Crystal  Symmetry  System  Method  Remark  Result  measured
Ag2TlFeS4  I-4  -  r2SCAN  -  density 5.388 g/cm³; mean distance to the nearest neighbour 2.377 Å; lattice constant a 5.800 Å; lattice constant c 11.07 Å; mean distance from the Fe site to its 4 nearest neighbours 2.274 Å  -
GdScO$_3$  R$\bar{3}$c  -  r2SCAN  -  energy above hull 76 meV/atom; cohesive energy 7.04 eV/atom; density 6.58 g/cm³  GdScO3 (perovskite, Pnma): density 6.638 g/cm³ (from unit-cell volume)
amorphous 48.8SnO$_2$·22In$_2$O$_3$·29.3SiO$_2$  -  -  r²SCAN with HSE06's shift  a learned potential made the glass  refractive index at 633 nm 1.951  -
Pmc2$_1$ AlInN$_2$(110) [wurtzite (10-10)] deposited on R$\bar{3}$m NaLuS$_2$(0001), coincidence cell 2  -  -  r²SCAN+rVV10  -  work of separation 0.764 J/m²; shortest distance across 2.27 Å; interface dipole 2.11 eV  -
MoRu$_3$  P6$_3$/mmc  -  r2SCAN  -  colour CIELAB (L*) 84; colour CIELAB (a*) 1; colour CIELAB (b*) -3; colour CIELAB (C*) 3  -
SrGd3YSi3O13  P63  -  r²SCAN+U ΔSCF  -  Stokes shift of Ce³⁺ 0.48 eV  -
Sc$_4$Ni$_5$Si  P4/m  (211) surface  RPBE  on (211), next to Ni and Sc  barrier to splitting gaseous N2 in RPBE 0.13 eV; barrier to splitting adsorbed N2 in RPBE 0.46 eV; energy of N2's fragments side by side in RPBE -2.05 eV  -
brookite TiO2  Pbca  (001) surface, ending in O over O and Ti  r2SCAN  -  outer atoms move out from slab middle (O) 0.15 Å  -
CsRbPbBr$_4$  I4mm  -  r²SCAN+rVV10  -  energy of formation -1.57 eV per atom  -
CoSi  P21/c  -  HSE06  -  density of states within about 0.2 eV of the Fermi level 0.067 states/eV per atom  -
half-Heusler TbNiSb  -  -  r2SCAN  -  mean Bader basin volume (Tb) 17.1 Å³; mean Bader basin volume (Ni) 16.4 Å³; mean Bader basin volume (Sb) 30.0 Å³  -
2-MnP4  P-1  Mn vacancy  r²SCAN with HSE06 band edges  further charges may be stable  zero phonon line (hole capture at charge -2) 1.04 eV; relaxation energy (hole capture at charge -2) 0.16 eV; mean phonon energy (hole capture at charge -2) 38 meV; lower bound on the Huang Rhys factor (hole capture at charge -2) 4.2; classical barrier to nonradiative capture (hole capture at charge -2) 1.24 eV; emission peak if radiative (hole capture at charge -2) 0.88 eV  -
Hf$_5$GaSb$_3$  P6$_3$/mcm  -  r2SCAN  -  states at the Fermi level 0.35 per eV per atom  -
ScTi$_3$  Cmcm  -  PBEsol  without LO-TO splitting  top optical phonon 257 cm⁻¹  -
Ta$_4$AlC$_3$ MAX phase  -  dilute O substituting for C ($\mathrm{O_{C}}$)  r2SCAN  with a chemical potential of -0.37 eV for the replaced atom  heat of solution from its element -2.32 eV  -
Sc$_3$FeGa$_3$Sn$_2$  P$\bar{6}$2m  -  r²SCAN with spin–orbit coupling  -  orbital moments (spins along a, Sc) -0.001 μB  -
Cs$_2$WF$_6$  P$\bar{3}$m1  -  r²SCAN+U  -  energy above hull 0.0 meV/atom; density 5.44 g/cm³  -
ZnO/Mg$_{0.1875}$Zn$_{0.8125}$O interface on a (10$\bar{1}$0) ZnO substrate  -  -  HSE06 with spin–orbit coupling  this method failed a lab check: barrier for holes  hole barrier from the first layer into the second 0.141 eV  -
α-Bi$_2$Mo$_3$O$_{12}$  -  -  HSE06  -  volume 14.6 Å³ per atom  volume 14.13 Å³/atom (296 K, diffraction)
Ag2PdF4  P21/c  -  r2SCAN  -  elastic constant (C11) 57.9 GPa; elastic constant (C12) 50.2 GPa; elastic constant (C13) 59.6 GPa; elastic constant (C22) 68.0 GPa; elastic constant (C23) 58.7 GPa; elastic constant (C33) 84.5 GPa  -
3R-CuInO$_2$  -  free carriers (electrons)  HSE06 with spin–orbit coupling  -  Seebeck coefficient at 600 K (doping 1e+18 per cm³) -485 μV/K; Seebeck coefficient at 600 K (doping 1e+19 per cm³) -289 μV/K; Seebeck coefficient at 600 K (doping 1e+20 per cm³) -118 μV/K  -
BaCaW$_2$O$_8$  I$\bar{4}$m2  -  HSE06+BSE  -  binding energy of the lowest direct exciton 2.074 eV; energy of the lowest bright exciton 4.524 eV; refractive index at 589 nm with excitons 1.856  -
GdMnBr  P-3m1  -  r²SCAN+rVV10  -  energy of formation -0.97 eV per atom  -
defect chalcopyrite ZnGa$_2$Te$_4$  -  Ga monovacancy ($\mathrm{V_{Ga}}$), site multiplicity 2, Wyckoff letter b, coordinates 0, 0, 0.5  r²SCAN+rVV10 with HSE06 band edges  -  unpaired electrons (charge -1) 2; unpaired electrons (charge -2) 1; unpaired electrons (charge -3) 0.00  -